Measured properties

## SrSi2 (α-ThSi2 type, I41/amd, 12 atoms per cell, high-pressure high-temperature synthesised form, X-ray diffraction)
Experimental results
conventional cell volume: 272.4 Å³

## BaNd2CuO5 (P4/mbm, Z = 2, diffraction)
Experimental results
conventional cell volume: 261.4 Å³